Simulation summary

With r²SCAN, we obtain for the Ac-Cu-In compound AcCuIn4 (Cmcm) an atomic volume of 24.9 Å3/atom.
With r²SCAN+rVV10, we obtain for vanadium tin oxide (V6Sn2O) (Fm-3m) an atomic volume of 13.8 Å3/atom.
With r²SCAN, we obtain for CaTa4Se8 (R-3m) an atomic volume of 24.0 Å3/atom.
Calculations on CaMg2BN3 (P63/mmc) with PBEsol yield an atomic volume of 14.2 Å3/atom.
Calculations on Bi4Te2Se (R-3m) with r²SCAN+D4 yield an atomic volume of 33.8 Å3/atom.
Calculations on SrAu4Ga2Sn (R-3m) with r²SCAN yield an atomic volume of 21.7 Å3/atom.
Calculations on ordered Sr0.75Ca0.25I0.5Br1.5 (C2/m) with r²SCAN+rVV10 yield an atomic volume of 38.5 Å3/atom.
With PBEsol, we obtain for the Al-Ag-Cu compound Al2AgCu5 (P4/mmm) an atomic volume of 12.7 Å3/atom.
Calculations on TiGeO4 (C2/m) (C2/m order with 75% unlike pairs) with MACE-MPA-0 (machine-learned potential) yield an atomic volume of 11.4 Å3/atom.
In experiments on TiTe2 (P-3m1), the volume is 26.76 Å³/atom (diffraction). With r²SCAN+rVV10, we obtain for 1T-TiTe2 (P-3m1) an atomic volume of 27.3 Å3/atom.
Calculations on magnesium iron nickel antimonide (MgFe3Ni4Sb4) (P-43m) with r²SCAN yield an atomic volume of 16.9 Å3/atom.
With r²SCAN+rVV10, we obtain for magnesium gold indium selenide (MgAuInSe2) (P21/m) an atomic volume of 23.3 Å3/atom.
Calculations on BaPt3AuGa (P-6m2) with r²SCAN yield an atomic volume of 19.9 Å3/atom.
Calculations on the Sc-Ni compound Sc2Ni3 (Cmce) with r²SCAN yield an atomic volume of 14.9 Å3/atom.
Experiment gives NiAgO2 (R-3m) a volume of 11.45 Å³/atom (diffraction). Calculations on 2H-NiAgO2 (P63/mmc) with r²SCAN yield an atomic volume of 11.3 Å3/atom.
Calculations on hafnium titanium carbide (HfTi2C3) (Immm) with r²SCAN yield an atomic volume of 11.0 Å3/atom.
In experiments on HfSiO4 (I41/amd), the volume is 10.73 Å³/atom (diffraction). With PBEsol, we obtain for HfSiO4 (P63mc) an atomic volume of 23.0 Å3/atom.
Calculations on the Mg-Ir compound MgIr3 (Imm2) ((001) in-plane biaxial strain of -0.75%) with HSEsol yield an atomic volume of 13.8 Å3/atom.
With PET-OMat-S (machine-learned potential), we obtain for the Cr-Ir compound CrIr3 (Pm-3m) (ε_[111] = -0.75%, uniaxial) an atomic volume of 13.8 Å3/atom.
Calculations on the Zr-Rh-Ga compound ZrRhGa (Pnma) with vdW-DF-cx yield an atomic volume of 16.7 Å3/atom.
Calculations on AgBSe2 (P21) with r²SCAN yield an atomic volume of 22.6 Å3/atom.
Calculations on the La-Zn-Al compound La5ZnAl4 (P4/mmm) with r²SCAN yield an atomic volume of 27.5 Å3/atom.
Calculations on TaK3SeTe3 (Cm) (Cm site ordering, fraction of unlike pairs = 50%) with r²SCAN yield an atomic volume of 38.1 Å3/atom.
With r²SCAN, we obtain for Ba5Sb2OTe (P4/mmm) an atomic volume of 38.8 Å3/atom.